DFT results

perovskite TlMnF3 | r2SCAN+U (remark: without LO-TO splitting) | maximum zone-center phonon frequency (no LO-TO splitting) 380 cm^-1
Be3Cd3SeTe5 (space group P3m1) | GGA-PBEsol (remark: without LO-TO splitting) | maximum zone-center phonon frequency (no LO-TO splitting) 508 cm^-1
Cd2LaZn3 (space group P6/mmm) | GGA-PBEsol (remark: without LO-TO splitting) | maximum zone-center phonon frequency (no LO-TO splitting) 202 cm^-1
stibivanite-2O (VSb2O5) | r2SCAN+U (remark: without LO-TO splitting) | maximum zone-center phonon frequency (no LO-TO splitting) 1015 cm^-1
Na2NiCrF7 (space group Imma, #74) | r2SCAN+U (remark: without LO-TO splitting) | maximum zone-center phonon frequency (no LO-TO splitting) 600 cm^-1
CsNa2P (space group R-3m) | GGA-PBEsol (remark: without LO-TO splitting) | maximum zone-center phonon frequency (no LO-TO splitting) 220 cm^-1
Sc6Al2O (space group Fm-3m, #225) | GGA-PBEsol (remark: without LO-TO splitting) | maximum zone-center phonon frequency (no LO-TO splitting) 456 cm^-1
10H-ZnS (space group P63mc), -0.8% biaxial strain in the (0001) plane | GGA-PBEsol (remark: without LO-TO splitting) | maximum zone-center phonon frequency (no LO-TO splitting) 343 cm^-1 [experiment: unstrained ZnS (F-43m): highest zone-centre phonon 277 cm⁻¹ (Raman scattering at room temperature)]
CaPbF6 (space group Fm-3m, #225) | r²SCAN (remark: has imaginary modes; without LO-TO splitting) | maximum zone-center phonon frequency (no LO-TO splitting) 580 cm^-1
Al2SnN (space group P63/mmc) | PET-MAD-S 1.6 (machine-learned potential) (remark: doubtful: it relaxed to a cell whose proportions differ from the given one's by over 8%; without LO-TO splitting) | maximum zone-center phonon frequency (no LO-TO splitting) 460 cm^-1
Lu2CCl2 (space group R-3m), at 3 GPa | HSE06+D3(BJ) (remark: without LO-TO splitting) | maximum zone-center phonon frequency (no LO-TO splitting) 585 cm^-1
Sr4SbPO (space group I4mm, #107) | r2SCAN+rVV10 (remark: without LO-TO splitting) | maximum zone-center phonon frequency (no LO-TO splitting) 342 cm^-1
YCoGe2 (space group Cmcm) | r²SCAN (remark: without LO-TO splitting) | maximum zone-center phonon frequency (no LO-TO splitting) 322 cm^-1
Hf5Al3N (space group P63/mcm) | r²SCAN (remark: has imaginary modes; without LO-TO splitting) | maximum zone-center phonon frequency (no LO-TO splitting) 579 cm^-1
Nb2Co7 (space group C2/m) | GGA-PBEsol (remark: without LO-TO splitting) | maximum zone-center phonon frequency (no LO-TO splitting) 413 cm^-1
Zr2PtSi2 (space group Immm, #71) | GGA-PBEsol (remark: without LO-TO splitting) | maximum zone-center phonon frequency (no LO-TO splitting) 462 cm^-1